Experimental results

formula	volume of the conventional unit cell (measured)
NaCrSe2 (R-3m, hexagonal axes, 12 atoms per cell, 300 K, diffraction)	246.1 Å³, or 20.50 Å³ per atom
Ir3Nb (L1_2, Pm-3m, 4 atoms per cell)	58.86 Å³, or 14.72 Å³ per atom
CsSiB3O7 (Pna21, Z = 4, 293 K, diffraction)	640.9 Å³, or 13.35 Å³ per atom
GaAsO4 (P3121, 18 atoms per cell, 293 K, diffraction)	245.4 Å³, or 13.63 Å³ per atom
LaZn (Pm-3m, Z = 1, diffraction)	52.73 Å³, or 26.37 Å³ per atom
Y2Fe17 (Th2Ni17 type, P63/mmc, Z = 2)	515.2 Å³, or 13.56 Å³ per atom
NdN (NaCl type, Fm-3m, Z = 4)	136.7 Å³, or 17.08 Å³ per atom
Ba3GdInS6 (K4CdCl6 type, R-3c, hexagonal axes, Z = 6)	1744 Å³, or 26.42 Å³ per atom
CoCu2SnS4 (I-42m, 16 atoms per cell, diffraction)	314.1 Å³, or 19.63 Å³ per atom
CsZrCuSe3 (Cmcm, Z = 4, 153 K, diffraction)	631.6 Å³, or 26.32 Å³ per atom
MnNi3 (Pm-3m, Z = 1, diffraction)	46.38 Å³, or 11.60 Å³ per atom
CuH6C6N4Cl2 (P21, Z = 2, 298 K, diffraction)	438.9 Å³, or 11.55 Å³ per atom
Er2Ni3B6 (Cmmm, 22 atoms per cell)	230.1 Å³, or 10.46 Å³ per atom
Rb2NaAl6F21 (C2, Z = 2, diffraction)	790.3 Å³, or 13.17 Å³ per atom
CeAlGe (I41md, 12 atoms per cell, 295 K, powder X-ray diffraction)	269.3 Å³, or 22.44 Å³ per atom
SrMo6S8 (R-3, hexagonal axes, 45 atoms per cell, diffraction)	847.7 Å³, or 18.84 Å³ per atom
Al5Mo (P321, 60 atoms per cell, diffraction)	926.8 Å³, or 15.45 Å³ per atom
CrB2 (P6/mmm, Z = 1, diffraction)	23.45 Å³, or 7.82 Å³ per atom
KLiZnP2O7 (Pmc21, 48 atoms per cell, diffraction)	645.5 Å³, or 13.45 Å³ per atom
RbGa2P5O16 (Pc, 48 atoms per cell, diffraction)	643.9 Å³, or 13.42 Å³ per atom
Al2O3 (R-3c, hexagonal axes, Z = 6, diffraction)	254.4 Å³, or 8.48 Å³ per atom
TlBrO3 (KBrO3 type, R3m, hexagonal axes, 15 atoms per cell)	263.6 Å³, or 17.57 Å³ per atom
CoF2 (rutile, P42/mnm, Z = 2)	69.67 Å³, or 11.61 Å³ per atom
V (Im-3m, 2 atoms per cell, polycrystal, X-ray diffraction)	27.79 Å³, or 13.90 Å³ per atom
Na6MnSe4 (P63mc, Z = 2, diffraction)	557.7 Å³, or 25.35 Å³ per atom
Pu (δ, Fm-3m, 4 atoms per cell, 593 K, X-ray diffraction)	99.7 Å³, or 24.93 Å³ per atom
H7C3SN3O3 (P21/c, Z = 4, 153 K, diffraction)	681.5 Å³, or 10.02 Å³ per atom
CrSb2 (Pnnm, 6 atoms per cell, diffraction)	135.5 Å³, or 22.59 Å³ per atom
Ce2O2Bi (ThCr2Si2-type, I4/mmm, 10 atoms per cell, powder, diffraction)	224 Å³, or 22.40 Å³ per atom
C4S3N5 (P-1, Z = 2, 293 K, diffraction)	333.8 Å³, or 13.91 Å³ per atom
NaAgO (I4/mmm, 24 atoms per cell, diffraction)	418.4 Å³, or 17.44 Å³ per atom
Na5CuH2O4 (Pnma, Z = 4, diffraction)	650.1 Å³, or 13.54 Å³ per atom